Calculated properties

magnesium zinc oxide MgZnO2 (space group No. 129), uniaxial [100] strain of -1.5% by revM11 => theoretical bandgap 9.86 eV [expt.: MgZnO2 (alloy, P63mc): band gap 4.5 eV (film)]
MgHf4Zn intermetallic (space group No. 123) by HSEsol => theoretical bandgap 0.00 eV
Zr2PdMn3Al2 intermetallic (space group No. 156), FM state by MS0 => theoretical bandgap 0.00 eV
PbCd2S2Se (space group No. 36) by DD-r²SCANH => theoretical bandgap 3.04 eV
strontium lanthanum manganese oxide Sr4LaMn5O13 (space group No. 6) by HSE06 hybrid DFT => theoretical bandgap 2.63 eV
Mg3RhCu2In3 intermetallic (space group No. 189) by SOGGA => theoretical bandgap 0.00 eV
GeO2 (space group No. 40) by HSE06 hybrid DFT => theoretical bandgap 5.72 eV [expt.: GeO2 (rutile, P42/mnm): band gap 4.6 eV (single crystal, spectroscopic ellipsometry)]
magnesium sulfide MgS (space group No. 136) by HSE06 hybrid DFT => theoretical bandgap 4.49 eV
1T-PdTe2, uniaxial [11-20] strain of -1% by DFT (PBEsol) => theoretical bandgap 0.00 eV [expt.: unstrained PdTe2 (C6, P-3m1): band gap 0 eV (a metal, no gap)]
BSi2P (space group No. 122), pressurized to 4 GPa by HSE06 hybrid DFT => theoretical bandgap 0.97 eV
copper tin telluride Cu2SnTe3 (space group No. 44) by HSE06 hybrid DFT (remark: doubtful) => theoretical bandgap 0.28 eV
Sc2InAlN4 (space group P4mm) by r2SCAN meta-GGA => theoretical bandgap 0.58 eV
Sr2Sc2(B2O5)(BO3)2 (space group No. 2) by GW (G₀W₀@r²SCAN) => theoretical bandgap 7.93 eV
Ca2Cu2Ga intermetallic, (100) film, thickness of about 8 Å, with substitution of the outermost Ca by Cd by GAM => theoretical bandgap 0.00 eV
rhodium sulfide Rh2S3 (space group No. 60), structure from r2SCAN relaxation by HLE17 => theoretical bandgap 0.31 eV [expt.: band gap 0.8 eV (300 K, thermal activation)]
tantalum oxide TaO2 (space group No. 61) by r2SCAN meta-GGA => theoretical bandgap 0.00 eV [expt.: TaO2 (P42/mnm): band gap 0.3 eV (film, spectroscopic ellipsometry)]